Computed values

Calculations on NpLuN<sub>2</sub> (space group P4/nmm, #129) with r2SCAN yield a volumetric mass density of 12.81 g/cc, a formation energy ΔE<sub>cp</sub> relative to the most competing phases of 24 meV/atom, a cohesive energy of 6.35 eV per atom and an electronic DOS g(E<sub>F</sub>) of 0.44 per eV per atom. Calculations on Al<sub>2</sub>BaTeI<sub>6</sub> (space group P-1, #2) with r2SCAN+rVV10 yield a volumetric mass density of 4.39 g/cc, a formation energy ΔE<sub>cp</sub> relative to the most competing phases of 19 meV/atom and a cohesive energy of 3.20 eV per atom. Calculations on AlScSi (space group Cmcm, #63) with PBEsol, Reuss's bound at 300 K yield a PBEsol Reuss bulk modulus K<sub>R</sub> at 300 K of 98 GPa. Calculations on AuCsICl<sub>2</sub> (space group I4/mmm, #139) with HSE06 yield a theoretical lowest direct bandgap of 1.91 eV. With r2SCAN, we obtain for Mn2AgHg (space group Fm-3m) a v<sub>F</sub> (rms) of 6.52 10⁵ m/s. With r2SCAN+D4, we obtain for AuCl (gold(I) chloride) (space group P4<sub>2</sub>/ncm, #138) a cell volume per atom of 25 A^3/atom. Calculations on BeRaCl<sub>4</sub> (space group I4<sub>1</sub>/a, #88) with r2SCAN+rVV10 yield a volumetric mass density of 3.95 g/cc, a formation energy ΔE<sub>cp</sub> relative to the most competing phases of 18 meV/atom and a cohesive energy of 4.13 eV per atom. With PBEsol, we obtain for the (010) surface plane of NaBiS<sub>2</sub> (sodium bismuth sulfide) (space group Fdd2, #43) (8.7 Å film) an average nearest-neighbor distance ⟨d<sub>NN</sub>⟩ of 2.670 angstrom, a distance between the top and bottom atomic planes of the slab of 5.956 angstrom and a smallest interatomic separation of 2.524 angstrom. Calculations on L12 InAg<sub>3</sub> (-0.5% biaxial strain in the (001) plane) with r2SCAN (remark: doubtful) yield a near-Fermi-level density of states (DOS, window half-width ≈ 0.2 eV) of 0.288 states/eV per atom. With r2SCAN, we obtain for LaCuOSe (lanthanum copper oxyselenide) (space group P4/nmm, #129) a cell volume per atom of 18 A^3/atom. As measured, LaCuOSe (P4/nmm) has a volume of 18.19 Å³/atom (diffraction). Calculations on VTaO<sub>5</sub> (space group Cmcm, #63) with LDA yield a volumetric mass density of 4.52 g/cc. Calculations on InAs (indium arsenide) (at 4.5 GPa) with PBEsol yield a lattice constant a of 5.951 angstrom, a volumetric mass density of 5.979 g/cc, an average nearest-neighbor distance ⟨d<sub>NN</sub>⟩ of 2.577 angstrom, a shortest As nearest-neighbour distance of 2.577 angstrom, a maximum first-shell As–neighbour separation r<sub>max</sub> of 2.577 angstrom and a relative volume change of -6.589 %. As measured, InAs (F-43m) at ambient pressure has a density of 5.672 g/cm³ (single crystal, 293 K). As measured, InAs (cubic, F-43m) at ambient pressure has a = 6.06 Å. With isotropic Eliashberg theory in PBEsol, we obtain for Be<sub>2</sub>Ir (space group I4/mmm, #139) a superconducting transition temperature from isotropic Eliashberg theory of 0.2 K. Calculations on B2 RuGa (space group Pm-3m) with PET-MAD-S 1.6 (machine-learned potential) (remark: without LO-TO splitting) yield a highest-frequency Γ mode without LO–TO splitting of 211 1/cm. Calculations on Al<sub>2</sub>Ce<sub>3</sub>Si<sub>4</sub> (space group Amm2, #38) with PBE yield a maximum local magnetic moment of 0.74 μB, a saturation magnetic polarisation J<sub>s</sub> of 0.15 T, a magnitude of the spin polarisation of the Fermi-level density of states of 51 % and an energy advantage of parallel spin alignment over the best alternative arrangement of 1 meV per magnetic atom. With PBE, we obtain for SnHfSr<sub>2</sub>O<sub>6</sub> (space group P4/mbm, #127) a conduction-band effective mass of 0.38 m0. Calculations on Rh<sub>4</sub>Mn<sub>3</sub>Te (space group R-3m, #166) with r2SCAN yield a formation enthalpy of -0.4 eV per atom. With r2SCAN, we obtain for Li5Ru2Al4 (space group R-3m) a cell volume per atom of 14 A^3/atom. With r2SCAN, we obtain for AlLu<sub>2</sub>GdC (space group P4/mmm, #123) a volumetric mass density of 8.21 g/cc, a formation energy ΔE<sub>cp</sub> relative to the most competing phases of 16 meV/atom, a cohesive energy of 5.27 eV per atom and an electronic DOS g(E<sub>F</sub>) of 0.14 per eV per atom. With r2SCAN, we obtain for Zr4NiGa (space group I422) a bulk modulus B of 117 GPa. Calculations on CuRuCaAs<sub>2</sub> (space group P4/nmm, #129) with r2SCAN+rVV10 yield a volumetric mass density of 6.77 g/cc, a formation energy ΔE<sub>cp</sub> relative to the most competing phases of 86 meV/atom, a cohesive energy of 4.46 eV per atom and an electronic DOS g(E<sub>F</sub>) of 0.28 per eV per atom. Calculations on Bi<sub>3</sub>O<sub>4</sub>Cl (space group C2/c, #15) with PBE yield a theoretical lowest direct bandgap of 2.53 eV. Calculations on RhNiSc<sub>2</sub> (space group Fm-3m, #225) with r2SCAN yield a cell volume per atom of 16 A^3/atom. With r2SCAN, we obtain for CaLi<sub>2</sub>Na<sub>2</sub>P<sub>2</sub> (space group R-3m, #166) a volumetric mass density of 1.97 g/cc, a formation energy ΔE<sub>cp</sub> relative to the most competing phases of 26 meV/atom and a cohesive energy of 2.84 eV per atom.